Mg2Y2AgAu3 (I4mm); r2SCAN meta-GGA; isotropic aggregate V$_S$ 1.824 km s⁻¹; Debye temperature from elastic wave velocities 222.2 K
amorphous arsenic-tellurium (19 at.% As and 81 at.% Te); r²SCAN+rVV10 (remark: a learned potential made the glass); density ρ 5.593 g cm⁻³; average coordination number 2.38; mean bond length 2.761 Å; ΔE$_f$ 0.122 eV atom⁻¹
monoclinic C$_6$H$_6$ClN$_5$ (P2$_1$); r²SCAN+rVV10; bulk/shear modulus ratio 3.05; v$_l$ 4.06 km s⁻¹; shear wave velocity 1.94 km s⁻¹; average speed of sound 2.18 km s⁻¹; T$_{Debye}$ 296 K; minimum lattice thermal conductivity 0.92 W m⁻¹ K⁻¹
C12H24MnN6O8 (P-1); r²SCAN+rVV10; hole effective mass along [100] 1.5 m0
NiSn4 (I4/mmm), -2.4% biaxial strain in the (001) plane; MACE-MPA-0 (machine-learned potential); ΔE vs. the undeformed cell 13.35 meV/atom; average of the two in-plane principal stresses (tension taken as positive) -3.879 GPa
tetragonal GeO$_2$(100) contacted by CrB-type NiB(010); r²SCAN+rVV10 with HSE06 band edges (remark: this method failed a lab check: a barrier's change between two metals on one substrate); Schottky barrier Φ$_n$ -0.05 eV; Schottky barrier Φ$_p$ 3.80 eV
orthorhombic Pd$_3$AgO$_6$ (Cmmm); r2SCAN meta-GGA; local magnetic moment on Ag 0.31 Bohr magnetons
(11$\bar{2}$0) rhombohedral Al$_2$Ga$_3$P$_3$Sb$_2$ surface (R3m), d$_{slab}$ = 4.0 Å; HISS+SOC; computed min. direct gap 2.707 eV
(310) tetragonal YPO$_4$ surface; r²SCAN+rVV10; γ$_{surf}$ 1.13 J m-2
orthorhombic In$_5$Au$_3$La$_2$ (Cmc2$_1$); r2SCAN meta-GGA; mean La Bader volume 23.1 Å³; mean Au Bader volume 27.1 Å³; mean In Bader volume 22.5 Å³
beta-Si$_3$N$_4$ (P6$_3$/m), Na$_{Si}$, defect formation energy minimized over growth conditions; r²SCAN with HSE06 band edges; defect formation energy ΔH$_D$,q (q = +3, E$_F$ = E$_V$) 6.32 eV; defect formation energy ΔH$_D$,q (q = +2, E$_F$ = E$_V$) 7.64 eV; defect formation energy ΔH$_D$,q (q = 0, E$_F$ = E$_V$) 8.52 eV; defect formation energy ΔH$_D$,q (q = -1, E$_F$ = E$_V$) 9.79 eV; defect formation energy ΔH$_D$,q (q = -2, E$_F$ = E$_V$) 11.64 eV; defect formation energy ΔH$_D$,q (q = -3, E$_F$ = E$_V$) 14.25 eV
gamma-CuBr (F$\bar{4}$3m); OFR2; volume 21.8 Å³/atom [experiment: volume 23.09 Å³/atom (diffraction)]
(110) tetragonal Al$_4$InY$_5$ surface (P4/mmm), d$_{slab}$ = 7.6 Å; HSE06 hybrid DFT; computed E$_g$ 0.00 eV
rhombohedral Ga$_2$CdLi$_8$ (R$\bar{3}$m); r2SCAN meta-GGA; imaginary part of the dielectric constant due to interband transitions at 3 eV 7.4; imaginary part of the dielectric constant due to interband transitions at 5 eV 3.4
triclinic Ti$_2$CrO$_5$ (P$\bar{1}$); r²SCAN+U; hole mass 20° off the bc-plane normal 3.6 m0; effective hole mass along a direction tilted 25° from the c axis 5.8 m0; hole effective mass m$_h$* at 34° from the b* axis 46 m0
orthorhombic SrB$_{12}$O$_{19}$ (Pmn2$_1$); r2SCAN meta-GGA; magnetization M 0.00 μB per atom
orthorhombic HfCa$_2$O$_4$ (Pbam), N$_{O}$, Wyckoff site 4g, x = 0.23, y = 0.04, z = 0; r²SCAN with HSE06 band edges; E$_c$ − ε(3+/2+) 4.91 eV; ε(2+/+) − E$_v$ 0.85 eV; E$_c$ − ε(2+/+) 4.61 eV; ε(+/0) − E$_v$ 1.20 eV; E$_c$ − ε(+/0) 4.27 eV
monoclinic CaWO$_4$·2H$_2$O (C2/c); r²SCAN+rVV10; in-plane electron mass 2.8 m0; n-type DOS effective mass 2.8 m0; effective density of states at the conduction band edge at 300 K 1.2e+20 cm⁻³; energy separation to the next conduction band 0.14 eV; hole mass 12 m0; in-plane hole effective mass m*$_h$,∥ 8.7 m0
tetragonal Bi$_2$PtLa (P4/nmm); r²SCAN+rVV10; mean La Bader volume 22.6 Å³; mean Pt Bader volume 23.0 Å³; mean Bi Bader volume 31.5 Å³
Sc2MnCuGa4 (Amm2); r2SCAN meta-GGA; B$_0$ 95 GPa
TlPuS2 (P63/mmc); r²SCAN+rVV10 shifted to the HSE06 gap; refractive index in the long-wavelength limit 2.53; high-frequency dielectric constant 6.40; refractive index at a wavelength of 589 nm 2.71; Δn (long-wavelength limit) 0.148; birefringence at a wavelength of 589 nm 0.264; direct absorption onset at α = 1 μm⁻¹ 2.66 eV
orthorhombic Al$_4$CuRhSr$_2$ (Amm2); r2SCAN meta-GGA; B$_0$ 57 GPa
tetragonal Zn$_4$Ni$_5$Cr (P4/mmm); r2SCAN meta-GGA; plasma frequency 3.13 eV; RMS Fermi velocity 3.07 ×10⁵ m/s; figure of merit ρ$_{0λ}$ 19.2 ×10⁻¹⁶ Ω m²; min. plasma freq. 3.11 eV; maximum Drude plasma frequency 3.14 eV; figure of merit ρλ along the optimal transport axis 18.1 ×10⁻¹⁶ Ω m²
tetragonal Ac$_5$NaS$_8$ (I$\bar{4}$); r²SCAN+rVV10; ΔH$_f$ -2.45 eV atom⁻¹